Calculated properties

compound & symmetry & theory & magnetic transition temperature (MFA) [K] & θ_CW [K] & magnon bandwidth [meV] & measured \\
\hline
Ba2MgReO6 & Fm-3m & r²SCAN & 323 & 323 & 241 & Curie-Weiss temperature = -14 K \\